In the lab, Mg3Sb2 (P-3m1) shows a bulk modulus of 38 GPa (trigonal CaAl2Si2-type, 300 K, equation of state fit to powder XRD). When trigonal magnesium antimonide is calculated with r2SCAN+rVV10, the rate of change of the top mode's frequency with pressure is 5.2 cm-1/GPa, the Grüneisen parameter of the highest-frequency mode is 0.98, the minimum of −∂ln ωi/∂ln V over modes with ωi ≥ 50 cm-1 is 0.98 and the incompressibility is 47 GPa. We ran r2SCAN+rVV10 on ordered In0.875Al0.125P (F-43m) and found that its rate of change of the top mode's frequency with pressure is 8.7 cm-1/GPa, its Grüneisen parameter of the highest-frequency mode is 1.66, its minimum of −∂ln ωi/∂ln V over modes with ωi ≥ 50 cm-1 is -1.9 and its incompressibility is 73 GPa. When BaAsF5 (Pbcm) is calculated with r²SCAN, the rate of change of the top mode's frequency with pressure is 0.7 cm-1/GPa, the Grüneisen parameter of the highest-frequency mode is 0.03, the minimum of −∂ln ωi/∂ln V over modes with ωi ≥ 50 cm-1 is -0.3 and the incompressibility is 26 GPa. Experimentally, SnF2 (monoclinic, C2/c) has a bulk modulus of 17.19 GPa (single crystal, 293 K, adiabatic, Hill average of single-crystal constants, ultrasonic pulse). When tetragonal stannous fluoride is calculated with r²SCAN, the rate of change of the top mode's frequency with pressure is -4.5 cm-1/GPa, the Grüneisen parameter of the highest-frequency mode is -0.15, the minimum of −∂ln ωi/∂ln V over modes with ωi ≥ 50 cm-1 is -1.1 and the incompressibility is 15 GPa.